## Ba2Co2P2N [C2/m]
r²SCAN results
formation energy from the elements: -0.79 eV/atom

## CoMnTa [Imma]
r²SCAN results
on-site magnetic moment m_Ta: -0.43 μ_B
on-site magnetic moment m_Mn: 2.56 μ_B
on-site magnetic moment m_Co: 1.35 μ_B

## Pd3La2Sb [P63/mmc]
r²SCAN results
stiffness matrix element C11: 144 GPa
stiffness matrix element C12: 122 GPa
stiffness matrix element C13: 47.0 GPa
stiffness matrix element C33: 108 GPa
stiffness matrix element C44: 23.6 GPa

## MgAl2O4 [P3m1]
r²SCAN results
dimensionless Fröhlich coupling strength for electrons: 1.68
electron-polaron binding energy Eb: 170 meV
polaron effective mass m*p (electron): 0.57 mₑ
Fröhlich α (holes): 11.9
averaged LO-phonon energy ELO: 99 meV

## Al3O7P [R3m]
r²SCAN results
dimensionless Fröhlich coupling strength for electrons: 1.74
electron-polaron binding energy Eb: 174 meV
polaron effective mass m*p (electron): 0.61 mₑ
Fröhlich α (holes): 4.65
stabilisation energy of the hole polaron: 485 meV
polaron-renormalised hole mass: 11 mₑ

## NaCl-type neodymium mononitride
SCAN results
cell volume per atom: 17.0 A^3/atom
expt.: volume = 16.90 Å³/atom (diffraction)

## SrLaGa4 [P6/mmm]
r²SCAN results
Vzz(Sr): -0.76 ×10²¹ V/m²
asymmetry parameter η of the Sr EFG tensor: 0.00
size of the Sr NMR quadrupolar coupling CQ: 5.57 MHz
highest Sr NQR frequency: 0.929 MHz
Vzz(La): 5.57 ×10²¹ V/m²
asymmetry parameter η of the La EFG tensor: 0.00

## ZnCd2Ba6 [Fmmm], (0 1 0) face
r²SCAN results
WF: 2.55 eV

## Ba4SbPO [I4mm]
HSE results
theoretical bandgap: 1.21 eV

## Nb2FeCa3O9 [P-3m1], at a pressure of 12 GPa
SevenNet-0 (machine-learned potential) results
cell volume per atom: 12.0 A^3/atom

## CdSrB2O5 [C2/c]
r²SCAN results
remark: without LO-TO splitting
highest phonon wavenumber at q = 0 (without LO–TO splitting): 1415 1/cm

## Ga2CoV [P4/mmm]
r²SCAN results
absorption cross section per unit volume of a small sphere in water from 400 to 700 nm: 16 μm²/μm³
absorption cross section per unit volume of a small sphere in water from 700 to 1350 nm: 5.5 μm²/μm³

## IrPTe [Pbca], absolute temperature 600 K
r²SCAN results
lattice heat conductivity: 12 W/(m K)
isotopically pure lattice thermal conductivity: 12 W/(m K)
lattice thermal conductivity of a polycrystal with 100 nm grains: 7.1 W/(m K)
lattice thermal diffusivity (D_lat): 5.5 mm²/s
ρc_v: 2.13 MJ/(m³ K)
Cv-weighted anharmonic phonon linewidth as % of frequency: 0.49

## ZnAgPt2 [P4/mmm]
HSE results
bulk modulus K: 171 GPa

## YEuLi2F8 [I-4]
r²SCAN results
E_hull: 1 meV atom⁻¹
cohesive energy: 5.26 eV/atom
crystallographic density Dx: 4.62 g/cm³

## Ga4IrRh [I41/amd]
r²SCAN results
optical dielectric constant (real part, 633 nm): -9.2
imaginary part of the dielectric constant at a wavelength of 633 nm: 8.8

## MgCd3Te4 [Amm2], In on Cd's site, site 2a at 0 0 0.5
r2SCAN+rVV10 with HSE06 band edges results
remark: further charges may be stable
number of singly occupied orbitals in the +1 charge state: 0.00
number of singly occupied orbitals in the 0 charge state: 1

## Cs2UO14N4 [P21/c]
HSE results
theoretical Eg (direct): 4.04 eV
theoretical Eg (with SOC): 3.84 eV

## Sn4Ti6Hf [R-3m]
GGA-PBEsol results
formation energy from the elements: -0.43 eV/atom

## Hf2NbC2 [C2/c]
r²SCAN results
product of resistivity and electron mean free path along the least favourable axis: 22.7 ×10⁻¹⁶ Ω m²

## SrNa2GeS4 [R3c]
r2SCAN shifted to the HSE06 gap results
n(0): 2.07
clamped-ion dielectric permittivity ε(∞): 4.29
n(589 nm): 2.14
birefringence in the long-wavelength limit: 0.031
birefringence at 589 nm: 0.035
Abbe's number: 20

## ScZr2InN [P4/mmm]
r²SCAN results
3d orbital population per Sc atom (occupied states): 1.8
barycentre of the filled part of the Sc 3d band referenced to the Fermi energy: -2.33 eV
4d orbital population per Zr atom (occupied states): 2.9
barycentre of the filled part of the Zr 4d band referenced to the Fermi energy: -2.43 eV
5s orbital population per In atom (occupied states): 1.1
barycentre of the filled part of the In 5s band referenced to the Fermi energy: -6.72 eV

## Ga4Se3S [P63mc]
r2SCAN and r2SCAN+rVV10 results
highest LO frequency of the IR-active modes: 334 1/cm

## P-4m2 InGaAs2(112) [zincblende (110)] on Ia-3 Lu2O3(110)
r2SCAN+rVV10 with HSE06 band edges results
valence band offset Ev(InGaAs2) − Ev(Lu2O3): 2.59 eV
conduction band offset Ec(InGaAs2) − Ec(Lu2O3): -2.56 eV